NaInO2 (space group P63/mmc) by DD-PBE0+SOC => calculated band gap 4.5 eV; vs observed: NaInO2 (rhombohedral delafossite, R-3m): band gap 3.9 eV (powder, diffuse reflectance spectroscopy)
SrLaAgS3 (space group P21/m, No. 11) by r²SCAN+rVV10 => band centre from the valence band top (filled shells, S 3p) -2.30 eV